Simulation summary

Crystal & Symmetry & lab value & Method & Remark & Result \\
\hline
sanmartinite (zinc tungstate) & - & highest zone-centre phonon 906 cm⁻¹ (Raman spectroscopy) & r²SCANh & without LO-TO splitting & highest phonon wavenumber at q = 0 (without LO–TO splitting) 922 1/cm \\
SrAgTl$_{2}$Cl$_{5}$ & #36 & - & r²SCAN+rVV10 & - & formation energy per atom -1.64 eV atom⁻¹ \\